According to BEEF-vdW, the (11-20) surface of Cd3HgS2Te2 [P3m1] (10.9 Å film) has a surface ionization energy of 5.46 eV. According to r2SCAN meta-GGA, K2Zn5P4 [Cmcm] has a field gradient Vzz (K) of 1.67 ×10²¹ V/m², a field gradient's asymmetry (K) of 0.47, a quadrupole coupling size (K) of 2.43 MHz and a highest NQR line (K) of 1.26 MHz. According to AMSET without the carriers' screening of phonons (r2SCAN's bands fitted to HSE06's, with spin-orbit coupling), Zn2MgSe3 [Cc] has a mobility of electrons at 900 K by AMSET of 62 cm²/(V s), a peak power factor with electrons at 900 K by AMSET of 4.6 μW/(cm K²), a Seebeck coefficient with 10¹⁹ electrons per cm³ at 900 K by AMSET of -218 μV/K, a peak figure of merit with electrons at 900 K for an assumed lattice of 0.32, a mobility of electrons at 900 K by AMSET along the second-best axis of 60 cm²/(V s) and a rate at which polar phonons scatter electrons in the pure crystal at 900 K of 144.1 per ps. At the r2SCAN with HSE06 band edges level, a Zn-on-Ti antisite (Zn_Ti) in hexagonal TiZnO3 (in the growth that favours it most) shows a formation energy with Fermi level in mid gap of 1.12 eV. At the r2SCAN+rVV10 with HSE06 band edges level, Ir on W's site in 2H-WSe2 [P63/mmc] (in the growth that favours it most) (remark: further charges may be stable) shows a formation energy with Fermi level at valence band top (charge +3) of 2.44 eV, a formation energy with Fermi level at valence band top (charge +2) of 2.01 eV, a formation energy with Fermi level at valence band top (charge +1) of 1.97 eV, a formation energy with Fermi level at valence band top (charge 0) of 2.65 eV and a formation energy with Fermi level at valence band top (charge -1) of 3.53 eV. According to r2SCAN+rVV10, AgCsBr6 [P-1] has an electron mass (at 24° from [110]) of 0.34 m_e, an electron mass (at 8° from the normal to the ab plane) of 0.48 m_e and an electron mass (at 18° from b) of 11 m_e. According to r2SCAN meta-GGA, YRh4Ga6 [P-6m2] has a field gradient Vzz (Y) of -4.92 ×10²¹ V/m² and a field gradient's asymmetry (Y) of 0.00. According to r2SCAN meta-GGA, Cd2BiSbO6 [R-3] has a lowest optical phonon at the zone centre (negative if imaginary) of 54.23 cm⁻¹, a mean electronic relative permittivity of 4.949, a long-wavelength refractive index (mean over directions) of 2.225 and a birefringence (extraordinary less ordinary index) of 0.033. At the DFT (PBEsol) level, TiB [Pnma] shows a volume of 10.4 Å³/atom. Experimentally, it has a volume of 10.67 Å³/atom (diffraction). At the r2SCAN+rVV10 level, a-B0.7P0.3O1.8 (remark: a learned potential made the glass) shows a Cahill-Pohl minimum thermal conductivity at 300 K of 1.1 W/(m K), a Cahill-Pohl minimum thermal conductivity at high temperature of 1.2 W/(m K), a longitudinal speed of sound of 5.38 km/s and a transverse speed of sound of 3.18 km/s. At the r2SCAN+rVV10 level, Bi2F7 [P21/m] shows a mean Bader charge (Bi) of 2.47 e and a mean Bader charge (F) of -0.71 e. At the r2SCAN meta-GGA level, beta-USrO4 (at 300 K) shows a frequency below which heat is carried (50%) of 64 cm-1 and a frequency below which heat is carried (90%) of 441 cm-1. At the HSE06+D3 level, GeSeS [P21/c] shows a volume of 26.7 Å³/atom. At the r2SCAN meta-GGA level, Sc2IrAuC [P4/mmm] shows a permittivity at 633 nm (ε1) of 0.06 and a permittivity at 633 nm (ε2) of 14. According to r2SCAN meta-GGA, Hf2ZrNi2Pd2P4 [Pm] has a volume of 15.6 Å³/atom. According to HSE06 hybrid DFT, TiAsH [F-43m] has a lowest optical phonon at the zone centre (negative if imaginary) of -522.6 cm⁻¹. According to r2SCAN+rVV10, Ca3AgSn3Bi2 [P-62m] has an interband ε2 (3 eV) of 13 and an interband ε2 (5 eV) of 7.4. At the r2SCAN meta-GGA level, AmSiBO5 [P31] shows a cohesive energy of 6.46 eV/atom, a density of 6.77 g/cm³ and a formation energy with spin-orbit coupling of -3.054 eV/atom. According to r2SCAN with HSE06 band edges, Ca incorporated on the Li sublattice (Ca_Li) in PtLi2H6 [Fm-3m] has a transition level above valence band (+1/0) of 3.86 eV and a transition level below conduction band (+1/0) of 0.03 eV. At the r2SCAN+rVV10 level, a-In0.09As0.34Se0.57 (remark: a learned potential made the glass) shows an electronic dielectric constant of 8.49 and a static dielectric constant of 15.6. At the r2SCAN meta-GGA level, Tl2Pt(CN)4 [P21/c] shows an energy above hull of 175 meV/atom, a cohesive energy of 5.27 eV/atom, a density of 5.45 g/cm³ and a formation energy with spin-orbit coupling of 0.170 eV/atom. Experiment gives Tl2Pt(CN)4 (phase not stated) a density of 5.44 g/cm³ (single crystal, X-ray density from cell volume, orthorhombic, X-ray diffraction). According to r2SCAN meta-GGA, Nb4GaC3 [P63/mmc] has a highest mode slope of 3.1 cm-1/GPa, a highest mode Gruneisen parameter of 1.08, a least Gruneisen parameter of modes from 50 cm-1 of 1.08 and a bulk modulus of 230 GPa. At the WC level, ordered Ga0.25Al0.75P0.75Sb0.25 [Pmm2] shows a formation energy of -0.39 eV/atom. According to r2SCAN+rVV10, a-In0.63Ga0.27Zn0.1O1.45 (remark: a learned potential made the glass) has a density of 6.42 g/cm³.